Calculated properties

[r2SCAN meta-GGA] Ge2 Pd3 Sr1 [Imma]: plasma frequency = 3.36 eV, root-mean-square Fermi velocity = 4.39 ×10⁵ m/s, figure of merit ρ_0λ = 20.9 ×10⁻¹⁶ Ω m², ω_p,min = 2.81 eV, largest intraband plasma frequency = 3.78 eV, best-axis ρλ = 17.2 ×10⁻¹⁶ Ω m²
[r2SCAN meta-GGA] Ti1 W2 [Fd-3m], Hf dopant on a Ti site (Hf_Ti), 1 in every 8 substituted: lattice parameter a = 7.467 Å, average bond length at the dopant site (16 nearest neighbors) = 3.141 Å, change in cell volume per atom = 0.735 %
[r²SCAN+rVV10] C8H7CoN3O2S2 [P-1]: bandgap pressure coefficient α_P = -59.0 meV/GPa, theoretical band gap volume deformation potential = 0.76 eV, theoretical volume deformation potential of the minimum direct band gap = 0.78 eV, logarithmic volume derivative of the magnetic moment = -0.03, bulk modulus B = 13.0 GPa
[r2SCAN meta-GGA] P2 Sr1 [P21/m]: strontium 4d density of states at the Fermi energy per eV per strontium atom = 0.10, phosphorus 3p density of states at the Fermi energy per eV per phosphorus atom = 0.20
[r2SCAN meta-GGA] Ba1 La1 Mg6 [Amm2]: spectral position of the reflectivity minimum = 410 nm, dip reflectance = 51 %
[r2SCAN meta-GGA] As1 V1 Zr1 [I4/mmm]: density of states at the Fermi level = 0.52 per eV per atom
[r2SCAN meta-GGA] Ba3 Ge4 O14 Sc2 [C2]: highest polar LO phonon frequency = 849 1/cm
[HSE06 hybrid DFT] Li2 O1 [Fm-3m]: electronic dielectric constant = 2.69, refr. index = 1.64, optical anisotropy Δn = 0.000, reflectivity below the band gap = 0.059, electronic part of the polarisability (α_el) = 2.06 Å³ per formula unit; vs measured: electronic permittivity = 2.68 (infrared reflectivity), refractive index = 1.64 (at 590 nm)
[r2SCAN meta-GGA] Cs2Rb3IrO6 [C2/m]: occupation n_5p per Cs atom = 5.9, occupied Cs 5p band center relative to the Fermi level = -8.39 eV, occupation n_4p per Rb atom = 5.9, occupied Rb 4p band center relative to the Fermi level = -11.29 eV, occupation n_5d per Ir atom = 5.9, occupied Ir 5d band center relative to the Fermi level = -5.49 eV
[r2SCAN meta-GGA] Hf2 Ir1 O8 Ti1 [C2/m]: DOS near E_F (about ±0.4 eV) = 0.202 states/eV per atom, spin polarization P close to the Fermi level = -71.89 %, largest atomic spin magnetic moment = 0.653 μ_B
[r2SCAN meta-GGA] VW4Si10 [I4/mmm]: net magnetic moment μ = 0.0 μ_B/atom
[r²SCAN+rVV10] ordered Ga0.5Al0.5Sb [I-42d]: theoretical electronic band gap = 1.1 eV
[DD-RSH-CAM] Cu1 K1 Se3 Zr1 [Cmcm], Mg dopant on a Cu site (Mg_Cu): (+/0) thermodynamic transition level above the valence band edge = 1.26 eV, (+/0) thermodynamic transition level below the conduction band edge = 0.00 eV
[r²SCAN + spin-orbit coupling] Fe8As [I4/mmm]: net spin magnetization = 2.28 T
[r2SCAN meta-GGA] O6 Pb2 Sb1 Sc1 [Imm2], (101) slab: surface energy per unit area = 1.1 J/m^2
[DFT (PBEsol)] Al1 Ca1 Cu2 S4 [I-42m]: bulk modulus = 70 GPa
[r²SCAN+rVV10] zircon-type YPO4: theoretical smallest direct gap = 6.81 eV; vs measured: optical gap = 8.55 eV (powder, 7 K, exciton peak in VUV luminescence excitation spectrum)
[r2SCAN meta-GGA] SrYAl4 [F-43m], +1% biaxial strain in the (110) plane, other dimensions held (remark: without LO-TO splitting): maximum zone-center phonon frequency (no LO-TO splitting) = 333 1/cm
[TASK] WC-type HfS [P-6m2], (11-20) slab, slab thickness = 6.7 Å: VBM depth below vacuum = 2.7 eV
[r2SCAN meta-GGA] Nb4 Ta1 Ti3 [Immm]: net magnetic moment μ = 0.3 μ_B/atom
[r²SCAN+rVV10] Ag2 Al1 Se4 Zn1 [I-4]: Re ε_r at 633 nm wavelength = 3.7, ε″(633 nm) = 0.89
[r2SCAN meta-GGA] Fe1 Pt3 V12 [Pmmm]: average net Bader charge per V atom = 0.69 e, average net Bader charge per Fe atom = -1.34 e, average net Bader charge per Pt atom = -2.32 e
[r2SCAN meta-GGA] Ba1 F5 Rh1 [P212121]: shortest Rh–F distance = 1.95 Å, shortest Ba–F distance = 2.69 Å
[DFT (PBEsol)] Al3 Cu1 Ru2 [P3m1], using the Ag2CuAl3 cell parameters: phonon-induced electrical resistivity parallel to the basal plane at 300 K = 66.31 uOhm cm, e-ph resistivity at 300 K (I ∥ c) = 338.9 uOhm cm, electron-phonon mass enhancement parameter λ = 0.927, conduction-electron mean free path at 300 K = 2.362 nm